Computed values

Ag5 Sn1 Sr6 in Cmmm, orthorhombic by r2SCAN → hyperbolic bandwidth 0.00 eV, mean imaginary dielectric constant ε₂ due to interband transitions at wavelengths of 800 to 2500 nm 30
TiSiO₄ (titanium orthosilicate) in Cmmm, orthorhombic, 5 GPa by r2SCAN → lattice parameter along the a axis 6.179 Å, length of lattice vector b 6.244 Å, cell parameter along the c axis 2.777 Å, density ρ 4.338 g/cm3, average nearest-neighbour interatomic distance 1.809 Å, shortest center-to-vertex distance in the Si coordination polyhedron 1.784 Å
a-SiO₂-PbO (molar ratio 48:52) by r2SCAN+rVV10 (remark: a learned potential made the glass) → electronic dielectric constant 3.57, static dielectric constant ε0 12.8
Pb2AlTaO6 in Fm-3m by GAM → bulk modulus 162 GPa
amorphous SnO2, H on O's site, mean over sites by HSE06 (remark: this method failed its lab check; a learned potential made the glass; only 2 of 6 sites gave a value) → (+1/−1) CTL above the VBM 2.87 eV, (+1/−1) CTL below the CBM -0.63 eV
Bi2InSbSe6 in Pm by PBEsol → polycrystalline transverse sound velocity 1.423 km/s, elastic Debye temperature θD 155.0 K
cubic manganese hexafluorozirconate, +1% equibiaxial strain in (001), other strain components zero by PBEsol → net magnetic moment μ 0.62 μB/atom
Co2 Hf2 Zn1 in P4/mbm, tetragonal by r2SCAN → shear modulus 60 GPa, elastic modulus (E) 156 GPa
Ag4 Ca3 Ga2 in C2/m, monoclinic by r2SCAN → DOS(EF) 0.44 per eV per atom
Sr2Pd3PtGa4 in P-4m2 by r2SCAN → volume 19.9 Å³ per atom
Ca1 Ga8 Ni4 in I4/mmm, tetragonal by r2SCAN → real part of the dielectric function at 633 nm -1.3, absorptive part ε2 of the complex permittivity for 633 nm light 17
Cu2 Te4 W1 in I4̄2m, tetragonal by r2SCAN+rVV10 → effective mass of holes in the a–b plane 0.47 m₀, m*h,∥c 3.9 m₀
N1 Sb1 Sc4 Sn1 in Cmcm, orthorhombic by r2SCAN → net magnetic moment μ 0.23 μB/atom
Ca2 Ge3 O8 in C2/m, monoclinic by r2SCAN → bulk modulus 148 GPa
C₆H₁₆F₄N₂Si in P2₁, monoclinic by r2SCAN+rVV10 → m* of holes at 12° from the c-axis 2.4 m₀, effective mass of holes in the b direction 4.5 m₀, hole effective mass at 12° from the a* axis 14 m₀
Bi2 Li1 Na1 Te4 in Imma, orthorhombic, Imma ordered phase, 62% dissimilar pairs by LDA (remark: doubtful: it includes the strain energy of another functional's geometry) → energy relative to the ordered P2/m structure 59.59 meV per atom
Mg2Zn3S4Se in Cm, neutral Mg vacancy (next to 3 S and 1 Se), 30-atom cell by WC (remark: doubtful: the moment doesn't fit the electron count, so bands are partly filled on this k-mesh) → theoretical max. energy gap near EF 2.169 eV, theoretical energy gap between occupied and unoccupied states 0.000 eV
C13H12Br2N2OZn in P-1 by r2SCAN+rVV10 → energy above the convex hull 255 meV per atom, E_coh per atom 4.81 eV atom⁻¹, density ρ 2.05 g/cm3
Ag3 In4 La2 Zn1 in P4̄m2, tetragonal by r2SCAN → principal component of the electric field gradient at the lanthanum site 5.62 ×10²¹ V/m², asymmetry parameter of the electric field gradient at La 0.30, magnitude of the La quadrupole coupling constant 28.0 MHz, highest pure quadrupole resonance frequency of lanthanum 5.95 MHz, principal component of the electric field gradient at the zinc site -2.40 ×10²¹ V/m², asymmetry parameter of the electric field gradient at Zn 0.00
Pd1 S4 Zr2 in Fd3̄m, cubic by r2SCAN → average QTAIM charge of Pd 0.26 e, average QTAIM charge of Zr 2.11 e, average QTAIM charge of S -1.12 e
Al1 Ga7 Sb8 in F4̄3m, cubic, electrons as charge carriers by r2SCAN+SOC (remark: The undoped crystal's own electrons and holes change the coefficient by 10 μV/K or more up to 10¹⁸ per cm³ at 600 K and up to 10¹⁹ at 900 K, and the second set's often at heavier doping and lower temperature too. Those values hang on the gap, and on giving electrons and holes the same relaxation time. r2SCAN usually makes a gap too narrow. HSE06 gives these bands a gap of 0.76 eV) → thermoelectric power at 900 K and a carrier density of 1e+18 cm⁻³ -242 μV K⁻¹, thermoelectric power at 900 K and a carrier density of 1e+19 cm⁻³ -322 μV K⁻¹, thermoelectric power at 900 K and a carrier density of 1e+20 cm⁻³ -180 μV K⁻¹
Al3 Au2 Ga1 in P4̄m2, tetragonal by r2SCAN → real part of the dielectric function at 633 nm -4.4, absorptive part ε2 of the complex permittivity for 633 nm light 4.6
Cu1 Ge1 La3 Se7 in P6₃, hexagonal, Cu on the La site by HSE06 → (+2/+1) CTL above the VBM 0.01 eV, (+2/+1) CTL below the CBM 2.14 eV, (+1/0) CTL below the CBM 1.94 eV, (0/−1) CTL below the CBM 1.93 eV
LaCuGa2Al4 in P4/mmm by r2SCAN → gallium 4s occupation number per atom 1.0, occupied Ga 4s band centre relative to EF -7.59 eV, gallium 4p occupation number per atom 2.3, occupied Ga 4p band centre relative to EF -3.48 eV, aluminum 3p occupation number per atom 2.1, occupied Al 3p band centre relative to EF -4.02 eV
Ga4 La2 Rh1 Zn3 in P4̄m2, tetragonal by r2SCAN → absorptive part of the interband relative permittivity at 0.5 eV 82, absorptive part of the interband relative permittivity at 0.75 eV 37, absorptive part of the interband relative permittivity at 1 eV 32, absorptive part of the interband relative permittivity at 1.25 eV 27, absorptive part of the interband relative permittivity at 1.5 eV 28, absorptive part of the interband relative permittivity at 2 eV 20
Ag9Au2Zn in P4/mmm by r2SCAN → R at λ = 450 nm 79 %, R at λ = 550 nm 86 %, R at λ = 633 nm 94 %, R at λ = 650 nm 95 %
gamma-titanium monoaluminide by r2SCAN → relative change in magnetic moment per unit volumetric strain, (dM/M)/(dV/V) 13.9, bulk modulus B 113 GPa; vs lab value: TiAl (γ, P4/mmm): bulk modulus 111 GPa
Ba2LaCu2TaO8 in P4/mmm by HSE06 → volume 13.6 Å³ per atom; vs lab value: volume 13.55 Å³/atom (diffraction)
C₂₅H₂₀Cl₄O₈S₄Si in I4̄, tetragonal by r2SCAN+rVV10 → energy above the convex hull 398 meV per atom, E_coh per atom 4.78 eV atom⁻¹, density ρ 1.68 g/cm3
Al1 In7 in Fm3̄m, cubic by r2SCAN (remark: doubtful) → density of states N(E) averaged over approximately EF ± 0.2 eV 0.446 states/eV per atom
Li1 Se6 Te2 Tl3 in C2/m, monoclinic by r2SCAN+rVV10 → thallium 6s occupation number per atom 1.8, DOS-weighted average of E − E_VBM over occupied Tl 6s states -4.91 eV, thallium 6p occupation number per atom 1.1, tellurium 5s occupation number per atom 2.0, DOS-weighted average of E − E_VBM over occupied Te 5s states -11.70 eV, tellurium 5p occupation number per atom 3.2
C5H6O2 in P21/c, at 1.5 GPa by B1WC → theoretical min. direct gap 3.914 eV